First-principles data

monoclinic BaSb$_{2}$O$_{4}$ [C2/m, No. 12], 300 K | r²SCAN+rVV10 | median phonon MFP for thermal transport 13 nm | median phonon group velocity (heat-carrying modes) 1.8 km/s | median relaxation time of heat-carrying phonons 7.1 ps
cubic barium metatitanate [Pm$\bar{3}$m, No. 221], holes | HSE06 + spin-orbit coupling | 600 K Seebeck coefficient when doped to 1e+18 carriers per cubic centimeter 822 μV/K | 600 K Seebeck coefficient when doped to 1e+19 carriers per cubic centimeter 624 μV/K | 600 K Seebeck coefficient when doped to 1e+20 carriers per cubic centimeter 426 μV/K | 600 K Seebeck coefficient when doped to 1e+21 carriers per cubic centimeter 231 μV/K
Fe3Pd [Immm] | mBEEF | total magnetic moment per atom 2.23 μB per atom
trigonal RhMnKCl$_{6}$ [P312, No. 149] | r²SCAN+U+rVV10 | valence-band effective DOS at 300 K 6.5e+20 cm^-3 | separation of the two highest valence bands in the VBM spin channel 0.01 eV | energy separation between the spin-up and spin-down valence-band maxima 0.18 eV
tetragonal PtPd$_{4}$Nb$_{5}$ [P4/mmm, No. 123] | DFT-r2SCAN | real part of the dielectric function at 633 nm -15 | optical dielectric constant (imaginary part, 633 nm) 26
tetragonal Rh$_{2}$PtNi$_{5}$ [I4/mmm, No. 139] | PBEsol+DMFT | largest local d moment surviving at long times in the paramagnet 0.395 μB | highest instantaneous on-site magnetic moment of the d electrons 1.244 μB | mass enhancement m*/m 1.794
Ruddlesden-Popper ZrBa$_{2}$O$_{4}$, [001] axis strained uniaxially by +1% | OFR2 | cell volume per atom 16.7 A^3/atom; vs observed: unstrained ZrBa2O4 (I4/mmm): volume = 17.16 Å³/atom (diffraction)
Ca2Cr2O5 [Ima2] | r²SCAN+U | root-mean-square displacement of Ca along one axis at 298 K 0.083 angstrom | root-mean-square displacement of Cr along one axis at 298 K 0.065 angstrom | root-mean-square displacement of O along one axis at 298 K 0.090 angstrom
monoclinic Al$_{2}$Ga$_{2}$GeO$_{8}$ [C2/m, No. 12], 600 K | DFT-r2SCAN | percentage ratio of third-order to harmonic forces under classical thermal sampling 18 | percentage of the inverse lifetime of heat-carrying phonons due to four-phonon collisions 10 | coherence contribution to lattice thermal conductivity in percent 10
monoclinic Cu$_{2}$Pb$_{2}$Cl$_{7}$ [C2/m, No. 12] | r²SCAN+rVV10 | absolute local spin moment on Cu including SOC 0.35 μB | spin contribution to the total magnetic moment with SOC 0.99 μB per formula unit
Pt3Ag2 [P-3m1] | DFT-r2SCAN | absorption cross section per unit volume of a small sphere in water from 400 to 700 nm 19 μm²/μm³ | absorption cross section per unit volume of a small sphere in water from 700 to 1350 nm 3.1 μm²/μm³
monoclinic MnMgRbCl$_{5}$ [C2/c, No. 15] | r²SCAN+U+rVV10 | E_above_hull 55 meV atom⁻¹ | crystallographic density D$_{x}$ 2.65 g/cm³
tetragonal Rh$_{2}$TaMg [P4/mmm, No. 123] | DFT-r2SCAN | computed E$_{gap}$ 0.00 eV
trigonal Zn$_{4}$CdTe$_{5}$ [P3m1, No. 156], holes | r²SCAN + spin-orbit coupling | largest ratio of power factor to scattering time at 300 K with a thermopower of at least 100 μV/K in magnitude 1.3 ×10¹⁰ W/(m K² s) | largest ratio of power factor to scattering time at 600 K with a thermopower of at least 100 μV/K in magnitude 4.4 ×10¹⁰ W/(m K² s) | largest ratio of power factor to scattering time at 900 K with a thermopower of at least 100 μV/K in magnitude 13 ×10¹⁰ W/(m K² s)
langbeinite dithallium dicadmium sulfate | DFT-r2SCAN | cell volume per atom 14.8 A^3/atom; vs observed: volume = 14.69 Å³/atom (diffraction)
orthorhombic UNiSe$_{3}$ [Pnma, No. 62] | DFT-r2SCAN | μ_Ni -0.03 μB | μ_U 2.03 μB